intermetallic CaRhAl in Pnma by DFT-r2SCAN → magnetic moment 0.0 μB per atom
DyCuSn in P63mc by r²SCAN + SOC (remark: The undoped crystal's own electrons and holes change the coefficient by 10 μV/K or more up to 10²⁰ per cm³ at 300 K, up to 10²⁰ at 600 K and up to 10²¹ at 900 K, and the second set's often at heavier doping and lower temperature too. Those values, of which some even have their sign reversed, hang on the overlap, and on giving electrons and holes the same relaxation time. r2SCAN can close a real gap. In the DFT code and without spin-orbit coupling, HSE06 gives these bands no gap) → undoped conductivity over relaxation time (300 K) 81 ×10¹⁸ per Ω m s, undoped conductivity over relaxation time (600 K) 81 ×10¹⁸ per Ω m s, undoped conductivity over relaxation time (900 K) 82 ×10¹⁸ per Ω m s
intermetallic MnRh6Ga5 in Cmmm by DFT-r2SCAN → magnetisation 0.34 T, spin polarisation at Fermi level 11 %
monoclinic zirconia, migration of the vanadium interstitial, q=+5 by DFT-HSE06 (remark: this method missed its lab check) → migration barrier (along [1 0 1]) 2.17 eV
ordered InP0.5As0.25Sb0.25 in P3m1 by DFT-r2SCAN → lattice constant a 4.313 Å, lattice constant c 14.24 Å, density 5.199 g/cm³, mean distance to the nearest neighbour 2.610 Å
ordered Cd0.5Zn0.5S in P-4m2, Cd-site vacancy by r²SCAN with HSE06 band edges (remark: further charges may be stable) → zero phonon line (electron capture at charge -1) 1.36 eV, relaxation energy (electron capture at charge -1) 0.44 eV, mean phonon energy (electron capture at charge -1) 21 meV, lower bound on the Huang Rhys factor (electron capture at charge -1) 20.7, classical barrier to nonradiative capture (electron capture at charge -1) 0.48 eV, emission peak if radiative (electron capture at charge -1) 0.92 eV
ZnS1−xSex (x = 0.875)/ZnxCd1−xS (x = 0.4375) heterojunction (substrate: ZnSe(110)) by HSE06 + SOC → electron barrier from the first layer into the second -0.412 eV, hole barrier from the first layer into the second 0.576 eV, calculated first layer's gap 2.343 eV, calculated second layer's gap 2.507 eV
Ca2CuAu in Amm2 by DFT-r2SCAN → plasma frequency 4.72 eV, rms Fermi velocity 6.14 ×10⁵ m/s, resistivity times mean free path 14.8 ×10⁻¹⁶ Ω m², lowest plasma frequency 4.00 eV, highest plasma frequency 5.76 eV, resistivity times mean free path along best axis 10.7 ×10⁻¹⁶ Ω m²
BaGaF5 (barium gallium fluoride) in C2/c by DFT-r2SCAN → nearest neighbours (Ga–F) 1.83 Å, nearest neighbours (Ba–F) 2.58 Å
ordered BeTe0.75Se0.25 in P-4m2, Te-site vacancy, Wyck. 2f, x/a = 0.5, y/b = 0.5, z/c = 0.26 by r²SCAN with HSE06 band edges (remark: further charges may be stable) → zero phonon line (hole capture at charge 0) 1.36 eV, relaxation energy (hole capture at charge 0) 0.87 eV, mean phonon energy (hole capture at charge 0) 37 meV, lower bound on the Huang Rhys factor (hole capture at charge 0) 23.5, classical barrier to nonradiative capture (hole capture at charge 0) 0.07 eV
Tb3Si2S8I in C2/c by DFT-r2SCAN → mean on site force constant (Tb) 97 N/m, mean on site force constant (Si) 328 N/m, mean on site force constant (S) 152 N/m, mean on site force constant (I) 55 N/m
intermetallic V5Pd in Cmmm by DFT (LDA) → density of states within about 0.2 eV of the Fermi level 0.872 states/eV per atom
Zr2TiCo2Si3 (zirconium titanium cobalt silicide) in Cmc2_1, under biaxial strain of +2% in the (001) plane by DFT-PBEsol → density of states within about 0.4 eV of the Fermi level 0.799 states/eV per atom, energy relative to the unstrained cell 12.17 meV/atom, mean in-plane stress, positive in tension 6.533 GPa
ordered Cd0.75Hg0.25S0.25Te0.75 in P3m1 by SOGGA11-X → calculated band gap 2.1 eV
KRaUO4 (potassium radium uranium oxide) in I4mm by DFT-HSE06 → sizes of the largest moments within atomic spheres (U) 0.84 μB
GaAl2N3 (gallium aluminum nitride) in P-3m1, under 8 GPa pressure by B3PW91 → calculated band gap 4.9 eV; vs observed: GaAl2N3 (alloy, P63mc): band gap = 4.87 eV (film, optical transmittance and reflectance)
ordered ZrSiTe0.5Se0.5 in P4mm, under biaxial strain of -1% in the (110) plane by DFT-r2SCAN → lattice constant a 3.619 Å, lattice constant c 9.417 Å, density 5.995 g/cm³, mean distance to the nearest neighbour 2.712 Å, shortest distance from Zr to its first shell of neighbours 2.746 Å, longest distance from Zr to its first shell of neighbours 2.933 Å
Pb2PdBr6 (lead palladium bromide) in P2_1/c, holes by HSE06 + SOC → Seebeck coefficient at 900 K (doping 1e+18 per cm³) 743 μV/K, Seebeck coefficient at 900 K (doping 1e+19 per cm³) 545 μV/K, Seebeck coefficient at 900 K (doping 1e+20 per cm³) 347 μV/K, Seebeck coefficient at 900 K (doping 1e+21 per cm³) 151 μV/K
AgNi2Se3 (silver nickel selenide) in P-3m1 by DFT-HSE06 → calculated band gap 0.0 eV
ordered Mg0.4Cd0.2Zn0.4Se in Imm2 by r²SCAN+rVV10 → mean Bader charge (Mg) 1.65 e, mean Bader charge (Cd) 0.80 e, mean Bader charge (Zn) 0.84 e, mean Bader charge (Se) -1.16 e
Mg2Ni3O8 (magnesium nickel oxide) in R-3m by r²SCAN+U → density 4.35 g/cm³, energy above competing phases 45 meV/atom
intermetallic Ag4Au4Al in Cm, under biaxial strain of -2% in the (001) plane by DFT-HSE06 → volume 17 Å³ per atom
intermetallic Y6Zn5Sn in Cmmm by DFT-r2SCAN → interband ε2 (3 eV) 13, interband ε2 (5 eV) 5.1
lithium platinate in C2/m, at a temperature of 300 K by DFT-r2SCAN → cubic forces at classical thermal displacements percent of harmonic 15, four phonon percent of heat carrying phonons scattering 21